DFT results

Co1 Na2 O3 (Cmcm) was studied in r2SCAN, where its largest atomic moment equals 1.88 μB, its magnetisation equals 0.00 T and its lead of parallel spins over the best other order equals -45 meV per magnetic atom.
Zr3N4 (Pnma) was studied in GW (G0W0 from r²SCAN), where its theoretical band gap equals 0.57 eV. Experimentally, Zr3N4 (Pnma) has a band gap of 1.8 eV (optical absorption).
K1 P2 S6 Sb1 (P2₁) was studied in PBE, where its volume equals 27.0 Å³/atom. Experimentally, K1 P2 S6 Sb1 (P21) has a volume of 24.63 Å³/atom (293 K, diffraction).
Within r2SCAN, P2 Ru2 Sr1 (I4/mmm) is found to have a volume of 18.4 Å³/atom.
KYTe2 (R-3m) was studied in PBEsol (remark: without LO-TO splitting), where its top optical phonon equals 182 cm-1.
K3BiTe3 (P213) was studied in r²SCAN+rVV10, where its volume equals 38.7 Å³/atom. In the lab, it shows a volume of 39.82 Å³/atom (diffraction).
Ti2RhB2 (Cmmm) was studied in PBEsol with the coupling to phonons, where its Sommerfeld coefficient γ equals 9.30 mJ/(mol K²).
D022 NbPd₃ was studied in r2SCAN, where its density of states within about 0.2 eV of the Fermi level equals 0.452 states/eV per atom, its mean Fermi velocity equals 4.765 10⁵ m/s, its Drude plasma energy (mean over directions) equals 4.518 eV, its Drude plasma energy (in the basal plane) equals 4.905 eV, its Drude plasma energy (along c) equals 3.622 eV and its resistivity times mean free path, ρλ (mean over directions) equals 13.44 10⁻¹⁶ Ω m².